DFT results

formula & symmetry & theory & remark & result & experiment \\
\hline
GaS & R-3m & LMBJ & - & calculated max. energy gap near E_F 2.393 eV; calculated occupied-unoccupied gap 2.393 eV & GaS (3-layer polytype, R-3m): band gap = 2.55 eV (film, room-temperature photoluminescence) \\
crystalline TiWN2 deposited on a-ZrO2, interfacial oxygen 2 nm⁻² & - & r2SCAN with HSE06 band edges & a learned potential made the glass; doubtful & hole injection barrier 3.854 eV & - \\